Simulation summary

When Ge substituting for Sc in rock-salt ScN (space group Fm-3m) (1 in 27) is calculated with optPBE-vdW (remark: doubtful: it includes the strain energy of another functional's geometry), the ΔE_sub is 5.65 eV.
When titanium ruthenium boride (Ti2Ru6B) (space group Fm-3m) is calculated with HSE06, the calculated energy band gap is 0.00 eV.
When potassium lithium plutonium sulfide (K2Li2PuS4) (space group C2/m) is calculated with r2SCAN, the unsigned on-site spin magnetic moment (Pu, w/ SOC) is 3.80 μ_B.
When scandium titanium nitride (ScTiN2) (space group P4/mmm) is calculated with r2SCAN, the bulk elastic modulus is 251 GPa.
We ran r2SCAN on HfNi12Al3 intermetallic (space group P4/mmm) (remark: metallic, and in good metals electrons carry most of the heat) and found that its Pugh's ratio B/G is 2.01, its longitudinal speed of sound is 6.16 km s⁻¹, its S-wave velocity V_S is 3.37 km s⁻¹, its Debye-averaged speed of sound is 3.76 km s⁻¹, its Θ_D is 498 K and its minimal lattice thermal conductivity (k_min) is 1.4 W m⁻¹ K⁻¹.
When CsSbTeSe3 (space group P-1) is calculated with r2SCAN+rVV10, the ΔH_f is -0.54 eV per atom.
When O7Si2SnZr (space group C2) is calculated with PBEsol (remark: without LO-TO splitting), the maximum zone-center phonon frequency (no LO-TO splitting) is 996 1/cm.
When C18H15NO2 (space group P-1) is calculated with r2SCAN+rVV10, the hole mass 19° off [111] is 5.2 m_0, the effective mass of holes at 14° to the c-axis is 24 m_0 and the hole mass 17° off [1−1−1] is 49 m_0.
We ran LDA on Ga3Al2BP6 (space group P3m1) and found that its electron band mass is 0.24 m_0.
We ran r2SCAN on AuSn5 (space group Cmmm) and found that its density of electronic states at ε_F is 0.46 per eV per atom.
We ran r2SCAN on MgTaCu4 intermetallic (space group F-43m) and found that its ΔH_f is 0.10 eV per atom.
We ran r2SCAN+rVV10 on Ag2SnSeS2 (space group Cmc21) and found that its Bader partial charge averaged over Ag sites is 0.42 e, its Bader partial charge averaged over Sn sites is 1.43 e, its Bader partial charge averaged over Se sites is -0.68 e and its Bader partial charge averaged over S sites is -0.79 e.
When AgPSe (space group Pnma) is calculated with r2SCAN, the lattice constant a is 12.41 angstrom, the lattice constant b is 3.652 angstrom, the c is 6.013 angstrom, the theoretical density is 5.308 g/cm3, the mean distance to the closest neighbouring atom is 2.291 angstrom and the minimum distance from P to its nearest neighbors is 2.236 angstrom.
When LaCuAuGe2 (space group I-4m2) is calculated with optB88-vdW, the electronic density of states near the Fermi level (within about 0.2 eV) is 0.276 states/eV per atom.
We ran SevenNet-0 (machine-learned potential) on CaCdSn intermetallic (space group P63/mmc) and found that its average volume per atom is 26.8 Å³ per atom.
When gold tin antimonide (Au4Sn2Sb) (space group P21/m) is calculated with r2SCAN, the ρλ figure of merit along the worst transport axis is 18.3 ×10⁻¹⁶ Ω m².
When BMgP3Si (space group Cc) is calculated with r2SCAN, the magnetic moment is 0.00 μB/atom.
We ran r2SCAN+rVV10 on InSeTe (space group P21/c) and found that its electron band mass is 0.32 m_0.
When a K-for-Ba substitution (KBa) in barylite-1O (BaBe2O7Si2) is calculated with r2SCAN with HSE06 band edges (remark: further charges may be stable), the (0/−1) charge transition level above the VBM is 1.62 eV and the (0/−1) charge transition level below the CBM is 6.01 eV.
When chalcostibite copper antimony disulfide (space group Pnma) (+2.4% biaxial strain in the (100) plane) is calculated with PET-OMat-S+D3(BJ) (machine-learned potential), the average volume per atom is 20.7 Å³ per atom. As measured, unstrained CuSbS2 (Pnma) has a volume of 20.70 Å³/atom (diffraction).
When magnesium iridium oxide (MgIr2O6) (space group Cmmm) is calculated with N12, the electronic density of states near the Fermi level (within about 0.4 eV) is 0.507 states/eV per atom and the ΔE vs. P42/mnm order is 27.42 meV per atom.
When the (11-24) surface of KBaAu4 intermetallic (space group P6/mmm) is calculated with r2SCAN, the workfunction is 3.19 eV.
We ran r2SCAN with hybrid band edges on a-Ta0.9Ca0.1O2.35/SiGe3 (remark: a learned potential made the glass; this method failed its lab check) and found that its conduction band discontinuity (insulator minus the semiconductor) is 1.217 eV and its valence band discontinuity (barrier for holes from the semiconductor into the insulator) is 3.693 eV.
When the (101) surface of Zr4CN (space group I41md) (ending in Zr over Zr2C, Zr and C) is calculated with r2SCAN, the workfunction is 4.06 eV.
We ran r2SCAN on CScSeZr (space group P63mc) and found that its absolute value of the nuclear quadrupole coupling constant of zirconium is 3.85 MHz, its highest nuclear quadrupole resonance frequency of zirconium is 1.16 MHz, its principal EFG component V_zz at the C site is 0.42 ×10²¹ V/m², its quadrupole asymmetry parameter for carbon is 0.00, its principal EFG component V_zz at the Se site is 6.17 ×10²¹ V/m² and its quadrupole asymmetry parameter for selenium is 0.00.
When BaCo3O6 (space group C2/m) (at 300 K) is calculated with r2SCAN+U, the median v_g (heat carriers, highest-κ direction) is 3.8 km s⁻¹ and the median relaxation time τ of the heat carriers in the direction of maximum thermal conductivity is 6.3 ps.
When AgScP2S6 (space group P-31c) is calculated with r2SCAN+rVV10, the avg. Bader vol. (Ag) is 18.8 Å³, the avg. Bader vol. (Sc) is 10.3 Å³, the avg. Bader vol. (P) is 10.9 Å³ and the avg. Bader vol. (S) is 26.9 Å³.
When half-Heusler AuHoSn is calculated with r2SCAN, the shortest Au–Sn distance is 2.88 angstrom and the shortest Ho–Au distance is 2.88 angstrom.
We ran HSEsol on Ga3NAs2 (space group P3m1) (+2.4% biaxial strain in the (10-10) plane) and found that its lowest Γ-point phonon frequency excluding acoustic modes (imaginary reported as negative) is 60.08 1/cm.
We ran r2SCAN+rVV10 on iron cobalt germanide (FeCo3Ge) (space group Cmcm) (at 6 GPa) and found that its magnetic moment is 1.48 μB/atom.
We ran r2SCAN+rVV10 on the (10-1) surface of tantalum nickel telluride (TaNi2Te3) (space group P21/m) (top layer 2 Te, then Te) and found that its cleavage energy is 24.0 meV/Å^2 and its isotropic surface stress f (tensile positive) is 0.2 N/m.
We ran r2SCAN on PtAsS (space group Pca21) and found that its avg. Bader vol. (Pt) is 18.8 Å³, its avg. Bader vol. (As) is 16.6 Å³ and its avg. Bader vol. (S) is 18.5 Å³.